DFT results

Task: estimate the DFT-LDA result for W5Si3 in #129.
Answer: shear modulus μ 174 GPa and Young's modulus 433 GPa

When LuCrO4 (I41/amd) is measured, the volume is 12.71 Å³/atom (diffraction).
Task: estimate the r2SCAN+U result for LuCrO4 in #98.
Answer: atomic volume 12.6 Å^3/atom

Task: estimate the r2SCAN+U result for Mn2OF2 in #1.
Answer: mean Mn Bader volume 10.9 Å3, mean O Bader volume 14.8 Å3 and mean F Bader volume 13.7 Å3

Task: estimate the r2SCAN meta-GGA result for Ca2AuGa3 in #69.
Answer: average partial charge on calcium by Bader partitioning 1.39 e, average partial charge on gold by Bader partitioning -1.33 e and average partial charge on gallium by Bader partitioning -0.48 e

Task: estimate the r2SCAN+rVV10 with HSE06 band edges result for P63/mmc WSe2(0001) on C2/c CaGa4O7(20-1).
Answer: valence band offset of the film with respect to the substrate 1.02 eV and conduction band offset of the film with respect to the substrate -2.05 eV

Q: What does PET-MAD-S 1.6 (machine-learned potential) give for Ca2PH in #164?
A: The lowest zone-center optical phonon frequency (negative if imaginary) is -299.6 cm⁻¹.

Q: What does r2SCAN+rVV10 give for YAgP2Se6 in #163?
A: The vibrational Helmholtz free energy at 50 K is 31 meV per atom, the vibrational Helmholtz free energy at 100 K is 24 meV per atom, the vibrational Helmholtz free energy at 200 K is 0.0 meV per atom, the vibrational Helmholtz free energy at 298 K is -35 meV per atom, the vibrational Helmholtz free energy at 600 K is -185 meV per atom and the vibrational Helmholtz free energy at 1000 K is -443 meV per atom.

Task: estimate the r2SCAN meta-GGA result for Rb2UO2F4 in #12.
Answer: atomic volume 18.1 Å^3/atom

Q: What does r2SCAN meta-GGA give for Pt6Ga8Al in #148?
A: The Al 3p electron count per atom (filled states) is 2.0 and the mean energy of the filled aluminum 3p states measured from the Fermi level is -4.89 eV.

In experiments on ZrGeTe4 (Cmc21), the band gap is 0.5 eV (photoresponse onset).
Task: estimate the GW (G0W0 from r2SCAN) result for ZrGeTe4 in #36.
Answer: theoretical minimum direct band gap 0.89 eV, quasi-particle pole strength at the valence band top 0.75, quasiparticle weight at the conduction band minimum 0.74, theoretical fundamental gap including spin–orbit effects 0.68 eV and theoretical lowest direct energy gap with spin–orbit effects 0.79 eV

Task: estimate the r2SCAN meta-GGA result for IrBiSb in #14.
Answer: wavelength of the dip in reflectivity 580 nm and reflectance at the dip minimum 49 %

Q: What does r2SCAN+rVV10 give for amorphous Ge-Se-As (34 at.% Se and 28 at.% As, balance Ge) (remark: a learned potential made the glass; its conductivities tend to be high)?
A: The κ_min (Cahill-Pohl, 300 K) is 0.39 W/(m K), the high-T Cahill-Watson-Pohl minimum thermal conductivity is 0.40 W/(m K), the longitudinal wave velocity is 2.96 km s⁻¹ and the shear wave velocity is 1.65 km s⁻¹.

Q: What does HSE06+BSE give for PbHfN2O8 in #147?
A: The binding energy E_b of the lowest-energy direct exciton is 0.876 eV, the spectral position of the lowest-energy bright exciton is 4.723 eV and the refractive index at 589 nm including excitonic effects is 2.118.

Q: What does r2SCAN+rVV10 give for CsK2TeCl in Cmcm?
A: The unsigned quadrupole coupling constant (QCC) of K is 2.27 MHz, the highest-frequency K NQR line is 1.14 MHz, the EFG tensor eigenvalue V_zz for Te is 6.51 ×10²¹ V/m², the η_Q(Te) is 0.87, the EFG tensor eigenvalue V_zz for Cl is -1.14 ×10²¹ V/m² and the η_Q(Cl) is 0.32.

Q: What does r2SCAN+U give for a random alloy of Gd0.875Y0.125VO3 in #62?
A: The enthalpy of mixing is 0.3 meV per atom, the mixing enthalpy interaction parameter is 0.015 eV per shared site, the net spin magnetic moment per atom is 0.82 Bohr magnetons per atom, the D_calc is 7.15 g/cm^3 and the volume expansion relative to Vegard's rule is 0.0 %.

Q: What does SCAN give for okayamalite (Ca2B2SiO7) (remark: doubtful)?
A: The hole effective mass m_h* harmonically averaged over directions is 3.570 mₑ.

Task: estimate the r2SCAN meta-GGA result for DyIrSi in #62.
Answer: imaginary dielectric function ε_2 (interband only) at 0.5 eV 26, imaginary dielectric function ε_2 (interband only) at 0.75 eV 22, imaginary dielectric function ε_2 (interband only) at 1 eV 22, imaginary dielectric function ε_2 (interband only) at 1.25 eV 23, imaginary dielectric function ε_2 (interband only) at 1.5 eV 20 and imaginary dielectric function ε_2 (interband only) at 2 eV 13

Q: What does DFT-LDA give for Be2Zn2STe3 in #160 ([11-20], [0001] shear strain component = +1.12%)?
A: The E_strained − E_unstrained is 0.266 meV per atom and the tangential stress is 0.346 GPa.

Q: What does r2SCAN meta-GGA give for ordered PtSi0.75Ge0.25 in #160 (remark: doubtful)?
A: The density of states within about 0.2 eV of the Fermi energy is 0.161 states/eV per atom.

Task: estimate the r2SCAN meta-GGA result for the (10-10) facet of Ba5Al5Si in #187 (top layer Al, then Ba2Si).
Answer: workfunction 2.45 eV

Q: What does r2SCAN+rVV10 give for RbFePuS3 in P21/m?
A: The current spin polarisation P is 100 %.

Task: estimate the r2SCAN+U result for LiTiP2O7 in #4 (remark: without LO-TO splitting).
Answer: top zone-centre optical mode 1218 cm⁻¹

Task: estimate the r2SCAN meta-GGA result for the (100) facet of Rb2NiBr5 in #107 (slab thickness = 7.4 Å).
Answer: net spin moment 0.12 Bohr magnetons per atom

When Y2Mo4O15 (P21/c) is measured, the optical gap is 3.5 eV (roughly, from a Tauc plot for an indirect gap, at an unstated temperature, by diffuse reflectance, on a powder).
Task: estimate the B3LYP result for Y2Mo4O15 in #14 (with r2SCAN cell and atomic positions).
Answer: theoretical electronic band gap 5.13 eV